DFT results

Within r²SCAN, rhombohedral YZr3Fe8 in R3m is found to have a states at the Fermi level of 0.52 per eV per atom.
C2HgN2O2 in Cmce was studied in r2SCAN+D3(BJ), where its theoretical band gap equals 4.0 eV. When it is measured, the optical gap is 4.4 eV (optical measurement).